{"compound": "CaB₂ZrS₃O₃", "space_group": "P1", "method": "HSE", "atomic volume [Å³ per atom]": 15.4}
{"compound": "NbVW", "space_group": "P4/nmm", "method": "r²SCAN", "imaginary part of the dielectric constant due to interband transitions at 0.5 eV": 106, "imaginary part of the dielectric constant due to interband transitions at 0.75 eV": 72, "imaginary part of the dielectric constant due to interband transitions at 1 eV": 35, "imaginary part of the dielectric constant due to interband transitions at 1.25 eV": 28, "imaginary part of the dielectric constant due to interband transitions at 1.5 eV": 27, "imaginary part of the dielectric constant due to interband transitions at 2 eV": 28}
{"compound": "NbW2", "space_group": "Fmmm", "method": "r²SCAN", "ΔE_f [eV atom⁻¹]": -0.05}
{"compound": "CuTaWO₆", "space_group": "P4̄2₁m", "method": "r2SCANh", "atomic volume [Å³ per atom]": 11.7}
{"compound": "Ag₄Zn₂Ga₅", "space_group": "C2/m", "method": "r²SCAN", "Zn-site V_zz [×10²¹ V/m²]": -2.97, "asymmetry parameter of the electric field gradient at Zn": 0.06, "absolute value of eQV_zz/h at the zinc nucleus [MHz]": 8.76, "highest zero-field quadrupole resonance frequency of the Zn nuclei [MHz]": 2.63}
{"compound": "ErCoSi", "space_group": "Pnma", "method": "r²SCAN", "remark": "The state that began with all its spins parallel has moments of quite other sizes, and lies 27 meV per spin above this order in r2SCAN, which is far less than in the model. So its spins don't follow the model, and none of these values can be relied on", "mean Co spin moment together with the spin it induces in its surroundings [μB]": 0.70}
{"compound": "SrLa5Se8", "space_group": "I-4", "method": "r2SCAN+rVV10", "modulus of rigidity (G) [GPa]": 32.4, "modulus of elasticity [GPa]": 83.7, "Poisson's ratio ν": 0.29, "volumetric mass density [g/cm3]": 6.26, "bulk modulus under hydrostatic loading [GPa]": 66.4, "universal anisotropy index A^U": 0.16}
{"compound": "Nb₆Mo₅Cu", "space_group": "Immm", "method": "r²SCAN", "ΔE_f [eV atom⁻¹]": -0.06}
{"compound": "orthorhombic copper cadmium germanium selenide", "system": "V(Cu) center", "method": "HSE", "(0/−) acceptor level above the valence band [eV]": 0.05, "(0/−) acceptor level below the conduction band [eV]": 0.89}
{"compound": "amorphous Zr85Ba15 oxynitride with 20% N", "method": "r2SCAN+rVV10", "remark": "a learned potential made the glass", "c_v (harmonic, 500 K) [J/(g K)]": 0.485, "c_v (harmonic, 600 K) [J/(g K)]": 0.500}
{"compound": "MgMnS2", "space_group": "R3m", "method": "r2SCAN and HSE06", "high-frequency dielectric constant": 4.30, "lattice contribution to the static dielectric constant": 2.57, "refractive index n": 2.07, "birefringence": 0.025, "reflectance in the transparent region below the gap": 0.122, "α_e [Å³ per formula unit]": 11.1}
{"compound": "Cs₂LiCo(CN)₆", "space_group": "Fm3̄m", "method": "r²SCAN", "B/G ratio": 3.40, "P-wave velocity V_P [km/s]": 3.75, "speed of sound (transverse waves) [km/s]": 1.72, "average sound velocity [km/s]": 1.94, "Debye temperature T_D [K]": 221, "glass limit of κ_lat [W/m·K]": 0.58}
{"compound": "YbAl2S4", "space_group": "Cccm", "system": "at 300 K", "method": "r²SCAN", "frequency at 50% cumulative lattice thermal conductivity [cm^-1]": 110, "frequency at 90% cumulative lattice thermal conductivity [cm^-1]": 279}
{"compound": "Ba₈Cu₈O₁₉", "space_group": "P1", "method": "r²SCAN", "spontaneous magnetization [T]": 0.045, "spin polarisation P(E_F) [%]": 71}
{"compound": "SrPbTa₂O₇", "space_group": "C2", "method": "GGA-PBEsol", "ΔE_f [eV atom⁻¹]": -2.65}
{"compound": "Fe₇Pt", "space_group": "Im3̄m", "method": "r²SCAN", "volumetric mass density [g/cm3]": 9.84, "signed distance to the hull of all other phases (positive above) [meV atom⁻¹]": 9, "cohesive energy of the solid [eV atom⁻¹]": 4.91, "N(E_F) [per eV per atom]": 0.33}
{"compound": "Rb₃LaCl₆", "space_group": "R3̄", "system": "Se(Cl) center, 1 out of 18", "method": "HSE", "remark": "doubtful", "maximum local spin moment [μB]": 0.755}
{"compound": "orthorhombic cadmium diphosphide", "system": "W(Cd) center, 1 out of 8", "method": "r²SCAN", "lattice parameter along the a axis [Å]": 9.846, "cell length b [Å]": 5.385, "unit-cell parameter c [Å]": 5.159, "mean dopant–neighbour distance over the 4 closest atoms [Å]": 2.367, "lattice volume change on a per-atom basis [%]": -2.557}
{"compound": "Al₂GeO₅", "space_group": "Cmcm", "method": "r²SCAN", "electron density-of-states effective mass [m₀]": 0.46, "N_C (300 K) [per cm³]": 7.9e+18, "ΔE to next CB [eV]": 0.80, "valence-band hole effective mass [m₀]": 2.5, "density-of-states mass m_d* for holes [m₀]": 3.8, "valence-band effective DOS at room temperature [per cm³]": 1.9e+20}
{"compound": "CoRuAs4", "space_group": "P2/m", "method": "r²SCAN", "incompressibility [GPa]": 149}
{"compound": "Ag₃NbSe₂S₂", "space_group": "Cmm2", "method": "r2SCAN+SOC", "undoped electrical conductivity over relaxation time along the a axis at 900 K [×10¹⁸ per Ω m s]": 0.00041, "relaxation-time-normalized electrical conductivity of the undoped crystal parallel to the b axis at 900 K [×10¹⁸ per Ω m s]": 0.00043, "intrinsic c-axis conductivity normalised by the relaxation time τ at 900 K [×10¹⁸ per Ω m s]": 0.00038}
{"compound": "Pt₅Cu₆Zn", "space_group": "Immm", "method": "r²SCAN", "absorption cross section per unit volume of a small sphere in water from 400 to 700 nm [μm²/μm³]": 17, "absorption cross section per unit volume of a small sphere in water from 700 to 1350 nm [μm²/μm³]": 4.5}
{"compound": "magnesium orthotellurate", "space_group": "C2/c", "method": "a hybrid's calculation of manganese's light (HSE06 ΔSCF on r2SCAN+U's structure, scaled to measurement)", "Mn²⁺ emission energy [eV]": 2.28}
{"compound": "Ba₂Sr₂HgMn₂O₉", "space_group": "P321", "method": "r2SCAN+U", "incompressibility [GPa]": 101}